[r2SCAN meta-GGA] LaHf3N4 in P63/mmc, #194: bulk modulus K = 215 GPa
[r2SCAN meta-GGA] Re3CoOs in Pmma, #51: decomposition energy ΔE_d (compound minus competing phases) = 31 meV atom⁻¹, N(E_F) = 0.65 per eV per atom
[r2SCAN+rVV10] Lu2CAt2 in P-3m1, #164: mean atomic volume = 27 A^3/atom
[r2SCAN meta-GGA] SrPd2As2 in P4/mmm, #123: DOS at the Fermi level = 0.26 per eV per atom
[r2SCAN meta-GGA] Nb3Mn5Co3Zn in P3m1, #156 (remark: doubtful): net magnetic moment μ = 0.2 μB per atom
[r2SCAN meta-GGA] AgIn3Ga in Cmce, #64: electric field gradient V_zz at Ag = -4.08 ×10²¹ V/m², Ag quadrupolar asymmetry parameter η_Q = 0.23, electric field gradient V_zz at Ga = 4.88 ×10²¹ V/m², Ga quadrupolar asymmetry parameter η_Q = 0.90, Ga quadrupolar coupling magnitude = 20.2 MHz, Ga NQR frequency ν_NQR (highest line) = 11.4 MHz
[r2SCAN+rVV10] FrRbTl2Cl8 in I-4, #82: mean atomic volume = 34 A^3/atom
[r2SCAN meta-GGA] Pd3Au2 in P21/m, #11: d_NN(Pd–Au) = 2.78 Å, distance between nearest palladium atoms = 2.78 Å
[r2SCAN meta-GGA] Ba5Au2Sn in I4/mcm, #140: rigidity modulus = 8.1 GPa, elastic modulus (E) = 21.9 GPa, Poisson ratio (ν) = 0.35, crystal density = 6.29 g/cc, bulk modulus = 23.7 GPa, universal elastic anisotropy index = 0.09
[r2SCAN meta-GGA] TmCoC2 in Amm2, #38: bulk modulus K = 189 GPa
[HSE06 + SOC] K2PdC2 in P-3m1, #164, electron transport: thermoelectric power (TEP) at 600 K with doping of 1e+18 per cubic centimetre = -586 μV K⁻¹, thermoelectric power (TEP) at 600 K with doping of 1e+19 per cubic centimetre = -388 μV K⁻¹, thermoelectric power (TEP) at 600 K with doping of 1e+20 per cubic centimetre = -200 μV K⁻¹, thermoelectric power (TEP) at 600 K with doping of 1e+21 per cubic centimetre = -63 μV K⁻¹
[r2SCAN meta-GGA] Ti3WGa2 in P4/mmm, #123: Fermi-level DOS including spin-orbit effects = 0.48 per eV per atom
[r2SCAN+U] Rb2Fe2O3 in Cm, #8: crystal density = 3.67 g/cc, decomposition energy ΔE_d (compound minus competing phases) = 64 meV atom⁻¹
[LC-ωPBE] rock-salt SnS in Fm-3m, #225: mean atomic volume = 24 A^3/atom; vs observed: volume = 24.39 Å³/atom (diffraction)
[r2SCAN meta-GGA] Zr2Ta2Rh in I4/mmm, #139: single-crystal elastic constant C11 = 232 GPa, single-crystal elastic constant C12 = 124 GPa, single-crystal elastic constant C13 = 127 GPa, single-crystal elastic constant C33 = 236 GPa, single-crystal elastic constant C44 = 59.9 GPa, single-crystal elastic constant C66 = 57.6 GPa
[r2SCAN+U+rVV10] SrTiO3 in R-3: crystal density = 4.64 g/cc, decomposition energy ΔE_d (compound minus competing phases) = 138 meV atom⁻¹; vs observed: SrTiO3 (Pm-3m): density = 5.04 g/cm³
[GGA-PBEsol] ordered Mg0.4Zn0.6Se0.6Te0.2S0.2 in Cm, #8: softest optical mode frequency at q = 0 (negative if unstable) = 47.22 cm⁻¹
[r2SCAN meta-GGA] KNa2AuO2 in Pnnm, #58: K phonon band center = 126 cm⁻¹, Na phonon band center = 200 cm⁻¹, Au phonon band center = 94 cm⁻¹, O phonon band center = 360 cm⁻¹
[r2SCAN meta-GGA] Y3Au3Zn8 in C2/m, #12: unscreened Drude ħω_p = 3.77 eV, minimum unscreened plasma energy over polarizations = 2.83 eV, energy of the lowest plasmon mode = 12.81 eV, −ε′/ε″ (633 nm) = 0.56, total solar absorptance of an opaque surface = 35 %, luminous transmittance T_lum for a 10 nm thin film = 28 %
[DFT-LDA] Li2In2SiS6 in Cc, #9, neutral lithium-on-silicon antisite, 44-atom cell: computed largest spacing between adjacent energy levels near the Fermi level = 1.406 eV, computed energy gap between occupied and unoccupied states = 0.288 eV; vs observed: undoped Li2In2SiS6 (Cc): band gap = 3.61 eV (powder)
[r2SCAN + SOC] IrSiS in P21/c, #14, hole carriers (remark: The undoped crystal's own electrons and holes change the coefficient by 10 μV/K or more up to 10¹⁸ per cm³ at 900 K, and the second set's often at heavier doping and lower temperature too. Those values hang on the gap, and on giving electrons and holes the same relaxation time. r2SCAN usually makes a gap too narrow. HSE06 gives these bands a gap of 1.75 eV): maximum S²σ/τ at room temperature for abs(S) ≥ 100 μV/K = 19 ×10¹⁰ W/(m K² s)
[r2SCAN meta-GGA] GaN, nitrogen-site arsenic paired with gallium-site beryllium (remark: As_N–Be_Ga can rearrange into a lower defect): pairing energy (As_N⁺¹ + Be_Ga⁰ ⇌ (As_N-Be_Ga)⁺¹, isolated defects minus complex) = 1.59 eV, pairing energy (As_N⁰ + Be_Ga⁰ ⇌ (As_N-Be_Ga)⁰, isolated defects minus complex) = 1.47 eV, pairing energy (As_N⁰ + Be_Ga⁻¹ ⇌ (As_N-Be_Ga)⁻¹, isolated defects minus complex) = 0.45 eV
[r2SCAN with HSE06 band edges] cristobalite-type BAsO4, native arsenic interstitial, in the growth that favours it most: ΔE_f(q = +5) with the Fermi energy at the VBM = -3.95 eV, ΔE_f(q = +4) with the Fermi energy at the VBM = -3.00 eV, ΔE_f(q = +3) with the Fermi energy at the VBM = -3.60 eV, ΔE_f(q = +2) with the Fermi energy at the VBM = -1.01 eV, ΔE_f(q = +1) with the Fermi energy at the VBM = 1.04 eV, ΔE_f(q = 0) with the Fermi energy at the VBM = 4.45 eV
[r2SCAN+rVV10] hexagonal BN(0001)/orthorhombic Ca2Sn(101): ideal work of separation = 0.365 J m⁻², shortest film–substrate distance = 2.93 Å, interfacial dipole energy = -0.932 eV